Computed values

tetragonal ordered Zn$_{0.5}$Cd$_{0.5}$Te in No. 115
functional: DFT (LDA)
shear modulus (Hill average): 19.16 GPa
Young's modulus (Hill average): 50.99 GPa
highest zone-centre vibration of the computed cell: 175.6 cm⁻¹
energy of mixing from CdTe and ZnTe in the F-43m structure: 11.08 meV/atom
Poisson's ratio (Hill average): 0.331
longitudinal speed of sound in a polycrystal: 3.553 km/s

L12 LaPd$_3$
functional: PET-OMat-S (machine-learned potential)
shear modulus (Hill average): 45.08 GPa
Young's modulus (Hill average): 118.6 GPa
elastic constant C11: 161.5 GPa
elastic constant C12: 79.86 GPa
elastic constant C44: 48.17 GPa
Poisson's ratio (Hill average): 0.315

BaAlGeH in P3m1
functional: DFT-PBEsol
shear modulus (Hill average): 39.95 GPa
Young's modulus (Hill average): 95.04 GPa
elastic constant C11: 129.5 GPa
elastic constant C12: 30.01 GPa
elastic constant C13: 26.04 GPa

HfSiC2 in R3m
functional: optB88-vdW
remark: doubtful: the cell is unstable against strain in DFT
shear modulus (Hill average): 42.16 GPa
Young's modulus (Hill average): 116.8 GPa
elastic constant C11: 297.1 GPa
elastic constant C12: 88.74 GPa
elastic constant C13: 97.15 GPa
elastic constant C33: 372.2 GPa

Rb4Cl3F in Pm-3m
functional: DFT-PBEsol
shear modulus (Hill average): 9.14 GPa
Young's modulus (Hill average): 23.41 GPa
highest zone-centre vibration of the computed cell: 143.7 cm⁻¹
Poisson's ratio (Hill average): 0.280
longitudinal speed of sound in a polycrystal: 3.173 km/s
transverse speed of sound in a polycrystal: 1.753 km/s

cubic LiRuGa$_2$ in No. 225
functional: PET-OMAD-S (machine-learned potential)
shear modulus (Hill average): 37.36 GPa
Young's modulus (Hill average): 101.4 GPa
elastic constant C11: 131.5 GPa
elastic constant C12: 111.4 GPa
elastic constant C44: 82.44 GPa
Poisson's ratio (Hill average): 0.357

rutile SnO$_2$, -3% biaxial strain in the (001) plane
functional: DFT-PBEsol
shear modulus (Hill average): 88.04 GPa
Young's modulus (Hill average): 234.3 GPa
elastic constant C11: 268.3 GPa
elastic constant C12: 217.7 GPa
elastic constant C13: 178.3 GPa
experiment: unstrained SnO2 (P42/mnm): Young's modulus = 263 GPa (298 K), C11 = 261.7 GPa (single crystal); unstrained SnO2 (cassiterite (rutile structure), P42/mnm): shear modulus = 101.8 GPa (298 K, isotropic average), C12 = 177.2 GPa (298 K), C13 = 155.5 GPa (298 K)

cubic Rb$_3$AgBr$_4$ in No. 221
functional: DFT-PBEsol
shear modulus (Hill average): 7.72 GPa
Young's modulus (Hill average): 20.28 GPa
highest zone-centre vibration of the computed cell: 124.7 cm⁻¹
Poisson's ratio (Hill average): 0.313
longitudinal speed of sound in a polycrystal: 2.658 km/s
transverse speed of sound in a polycrystal: 1.386 km/s

wurtzite InN in No. 186, at 1.5 GPa
functional: DFT-PBEsol
shear modulus (Hill average): 53.57 GPa
Young's modulus (Hill average): 142.9 GPa
elastic constant C11: 221.8 GPa
elastic constant C12: 115.2 GPa
elastic constant C13: 96.07 GPa
elastic constant C33: 228.7 GPa
experiment: InN (P63mc): C11 = 225 GPa (film, grazing-incidence inelastic x-ray scattering), C13 = 108 GPa (film, grazing-incidence inelastic x-ray scattering), C33 = 265 GPa (film, grazing-incidence inelastic x-ray scattering); InN (wurtzite, P63mc) at ambient pressure: C12 = 104 GPa (300 K)

tetragonal ordered Mg$_{0.5}$Zn$_{0.5}$Te in No. 115
functional: PET-OMAD-S (machine-learned potential)
shear modulus (Hill average): 16.07 GPa
Young's modulus (Hill average): 42.65 GPa
elastic constant C11: 66.82 GPa
elastic constant C12: 20.68 GPa
elastic constant C13: 34.53 GPa
elastic constant C33: 57.08 GPa

trigonal ordered Hg$_{0.5}$Cd$_{0.5}$Se in No. 156
functional: DFT-r2SCAN
shear modulus (Hill average): 13.81 GPa
Young's modulus (Hill average): 37.98 GPa
elastic constant C11: 70.54 GPa
elastic constant C12: 44.43 GPa
elastic constant C13: 36.55 GPa

otavite (CdCO$_3$) in No. 167
functional: PET-OMAD-S (machine-learned potential)
shear modulus (Hill average): 35.62 GPa
Young's modulus (Hill average): 95.53 GPa
elastic constant C11: 186.0 GPa
elastic constant C12: 97.00 GPa
elastic constant C13: 75.86 GPa
elastic constant C33: 98.82 GPa

tetragonal Ga$_2$AlP$_2$Sb in No. 119
functional: PET-OMAD-S (machine-learned potential)
shear modulus (Hill average): 35.61 GPa
Young's modulus (Hill average): 90.88 GPa
elastic constant C11: 121.2 GPa
elastic constant C12: 30.96 GPa
elastic constant C13: 51.38 GPa
elastic constant C33: 99.30 GPa

monoclinic Sc$_2$Ga$_2$SiO$_8$ in No. 12
functional: SevenNet-0 (machine-learned potential)
shear modulus (Hill average): 54.55 GPa
Young's modulus (Hill average): 145.9 GPa
Poisson's ratio (Hill average): 0.337
longitudinal speed of sound in a polycrystal: 7.035 km/s
transverse speed of sound in a polycrystal: 3.488 km/s
elastic Debye temperature: 524.4 K

cubic Nb$_3$Hg in No. 223
functional: SevenNet-0 (machine-learned potential)
shear modulus (Hill average): 43.32 GPa
Young's modulus (Hill average): 120.2 GPa
elastic constant C11: 260.0 GPa
elastic constant C12: 137.5 GPa
elastic constant C44: 34.25 GPa
highest zone-centre vibration of the computed cell: 171.0 cm⁻¹

trigonal In$_2$GaP$_3$ in No. 156
functional: DFT-PBEsol
shear modulus (Hill average): 36.49 GPa
Young's modulus (Hill average): 93.44 GPa
elastic constant C11: 124.4 GPa
elastic constant C12: 45.15 GPa
elastic constant C13: 39.59 GPa

YTaMo4 in F-43m
functional: MACE-MPA-0 (machine-learned potential)
shear modulus (Hill average): 50.89 GPa
Young's modulus (Hill average): 138.9 GPa
elastic constant C11: 228.5 GPa
elastic constant C12: 141.7 GPa
elastic constant C44: 56.59 GPa
highest zone-centre vibration of the computed cell: 197.2 cm⁻¹

cubic Na$_3$VSe$_4$ in No. 217
functional: PET-MAD-S 1.6 (machine-learned potential)
shear modulus (Hill average): 6.67 GPa
Young's modulus (Hill average): 18.46 GPa
elastic constant C11: 47.82 GPa
elastic constant C12: 15.70 GPa
elastic constant C44: 3.35 GPa
Poisson's ratio (Hill average): 0.384

rhombohedral MgGeN$_2$ in No. 166
functional: PET-MAD-S 1.6+D3(BJ) (machine-learned potential)
shear modulus (Hill average): 163.7 GPa
Young's modulus (Hill average): 392.1 GPa
elastic constant C11: 489.0 GPa
elastic constant C12: 145.3 GPa
elastic constant C13: 46.88 GPa
elastic constant C33: 493.9 GPa

trigonal Pb$_3$Se$_2$Te in No. 164
functional: PET-OMAD-S (machine-learned potential)
shear modulus (Hill average): 24.14 GPa
Young's modulus (Hill average): 61.39 GPa
elastic constant C11: 75.24 GPa
elastic constant C12: 23.70 GPa
elastic constant C13: 35.90 GPa
elastic constant C33: 61.73 GPa

cubic ordered Li$_2$Te$_{0.75}$S$_{0.25}$ in No. 221
functional: PET-OMAD-S (machine-learned potential)
shear modulus (Hill average): 19.23 GPa
Young's modulus (Hill average): 47.01 GPa
highest zone-centre vibration of the computed cell: 421.9 cm⁻¹
energy of mixing from Li2S and Li2Te in the Fm-3m structure: 27.06 meV/atom
Poisson's ratio (Hill average): 0.222
longitudinal speed of sound in a polycrystal: 4.107 km/s

cubic SrF$_2$, at 12 GPa
functional: PET-OMAD-S (machine-learned potential)
shear modulus (Hill average): 40.08 GPa
Young's modulus (Hill average): 108.8 GPa
elastic constant C11: 182.2 GPa
elastic constant C12: 99.04 GPa
elastic constant C44: 39.09 GPa
Poisson's ratio (Hill average): 0.357
experiment: SrF2 (Fm-3m) at ambient pressure: C12 = 45 GPa (single crystal), Poisson's ratio = 0.29; SrF2 (cubic, Fm-3m) at ambient pressure: shear modulus = 35 GPa (293 K, polycrystal average from single-crystal data), Young's modulus = 90 GPa (polycrystal, 293 K); SrF2 (fluorite, Fm-3m) at ambient pressure: C11 = 128.2 GPa (single crystal, 77 K, ultrasonic), C44 = 31.28 GPa (single crystal, 300 K, ultrasonic)

half-Heusler LuNiSb in No. 216
functional: PET-OMAD-S (machine-learned potential)
shear modulus (Hill average): 54.23 GPa
Young's modulus (Hill average): 139.2 GPa
elastic constant C11: 205.4 GPa
elastic constant C12: 57.98 GPa
elastic constant C44: 44.07 GPa
Poisson's ratio (Hill average): 0.283

rhombohedral NaLiN$_2$O$_6$ in No. 148
functional: DFT-PBEsol
shear modulus (Hill average): 19.82 GPa
Young's modulus (Hill average): 50.25 GPa
highest zone-centre vibration of the computed cell: 1408 cm⁻¹
energy of mixing from NaNO3 and LiNO3 in the R-3c structure: 1.148 meV/atom
Poisson's ratio (Hill average): 0.268
longitudinal speed of sound in a polycrystal: 5.138 km/s